PBEsol predicts that monoclinic GaAl2PN2 (Cm) has a B_0 of 142 GPa.
r²SCAN predicts that Pd3Cu3Sn2 (P-6m2) has a B_0 of 142 GPa.
r²SCAN+rVV10 gives cubic Tl2CaO4 (Fd-3m) a B_0 of 119 GPa.
MACE-MPA-0 (machine-learned potential) predicts that trigonal LaCd2Ge2 (P-3m1) has a B_0 of 56 GPa.
PET-OMAD-S (machine-learned potential) gives calcite-type indium(III) borate (R-3c) a B_0 of 161 GPa. In experiments on it, the bulk modulus is 158 GPa (synchrotron powder XRD in a diamond anvil cell at room temperature).
PET-MAD-S 1.6 (machine-learned potential) gives trigonal WSiC2 (P3m1) a B_0 of 237 GPa.
r²SCAN gives orthorhombic CsVTeO6 (Ima2) a B_0 of 112 GPa.
r²SCAN gives triclinic MoRe2S4 (P-1) a B_0 of 57 GPa.